Simulation summary

crystal & space group & case & functional & computed bandgap [eV] & measured \\
\hline
Ba₃Zr₂O₆ & I4/mmm & - & HSE06 & 0.0 & - \\
Pb₃Sn₂S₃Se₂ & I4mm & (100)-oriented surface, thickness t = 8.4 Å & HISS & 1.5 & - \\
Li₆AsSb & P-6m2 & - & PBEsol & 0.4 & - \\
Cu₃Au₃Al₂ & Pmmm & - & r²SCAN & 0.0 & - \\
CaNiO₂ & Pmmn & at a pressure of 2 GPa & HSEsol & 3.4 & - \\
Na2Sc2MoO6 & C2/m & - & HSE06 & 1.7 & - \\
trithorium tetranitride & R-3m & - & RPBE & 1.5 & band gap = 1.7 eV \\
Sr₁₂IrTa₇O₃₂ & P1 & - & HSE06 & 2.1 & - \\
VAu6Li & P4/mmm & - & PBEsol & 0.0 & - \\
Ba₃SrNb₂O₉ & P-3m1 & - & GW (G₀W₀@r²SCAN) & 4.9 & - \\
LiSrAs & P4/nmm & - & mBJ & 1.4 & - \\
Sr₃CaBr₆Cl₂ & C2/m & - & HSE06 & 5.8 & - \\